| crystal | symmetry | case | method | remark | energy of formation [eV per atom] | experiment |
|---|---|---|---|---|---|---|
| C1 Ge3 Si2 | P3m1 | - | AM05 | doubtful: it includes the strain energy of another functional's geometry | 0.4 | - |
| wurtzite CdS | P6_3mc | - | PET-OMat (a learned potential that was trained on PBE), at its own relaxed structure and not DFT's | - | -0.6 | formation enthalpy -161.9 kJ/mol, or -0.839 eV/atom (hexagonal) |
| Sr4CmTi5O15 | C2/m | - | r2SCAN+U | - | -3.4 | - |
| D022 NbAl3 | I4/mmm | - | r2SCAN+D3 | - | -0.5 | - |
| La4Au3In | Pmm2 | - | r2SCAN meta-GGA | - | -0.8 | - |
| LaTi2B2 | I4/mmm | - | revTPSS | doubtful: it includes the strain energy of another functional's geometry | -0.1 | - |
| Li8 Mn3 O15 Si4 | Cm | - | r2SCAN+U | - | -2.6 | - |
| Mn5Si3-type Zr5Si3 | - | single point on the r2SCAN geometry | RPA | from hcp Zr | -0.8 | formation enthalpy -147 kcal/mol (298 K) |
| Cr3 O6 V1 | R3 | - | r2SCAN+U+rVV10 | - | -2.4 | - |
| V0.75Cr0.25B2 | P6/mmm | random alloy | r2SCAN meta-GGA | - | -0.7 | - |
| Hf2 Se8 Sn1 V1 | P3m1 | - | HSE06 hybrid DFT | doubtful: it includes the strain energy of another functional's geometry | -1.0 | - |
| Hf2NiPd3 | P4mm | - | r2SCAN meta-GGA | - | -0.7 | - |
| Fe3 Ir3 Rh2 | P4/mmm | - | r2SCAN meta-GGA | - | 0.0 | - |
| Ca1 Cu2 Ga3 | P6/mmm | - | BEEF-vdW | - | -0.3 | - |
| Au3 Ba2 Mg1 Sn4 | P-4m2 | - | r2SCAN meta-GGA | - | -0.6 | - |
| Si2 V1 | Cmcm | - | r2SCAN meta-GGA | - | -0.3 | Si2 V1 (P6422): formation enthalpy -112.4 kJ/mol, or -0.3883 eV/atom (powder, high-temperature calorimetry) |
| Ag1 Ni12 Sn3 | P4/mmm | - | optB88-vdW | doubtful: it includes the strain energy of another functional's geometry | 0.0 | - |
| Au3 Mn1 Ti4 | P4/mmm | - | r2SCAN meta-GGA | - | -0.4 | - |
| Y3Pd2Al7 | R-3m | - | r2SCAN meta-GGA | - | -0.7 | - |
| Br1 Li1 O2 Te1 | P2_1/m | - | r2SCAN+rVV10 | - | -1.4 | - |
| Ga2 Sn1 Te4 | Cccm | - | r2SCAN+rVV10 | - | -0.3 | - |
| Li3 Nb1 O4 | Pmn2_1 | - | r2SCAN meta-GGA | - | -2.7 | - |
| Al1 Co1 Fe1 Ge1 | F-43m | - | r2SCAN meta-GGA | - | -0.1 | - |
| tetragonal Cr5Si3 | - | - | PBE0 | - | 0.0 | formation enthalpy -270 kJ/mol |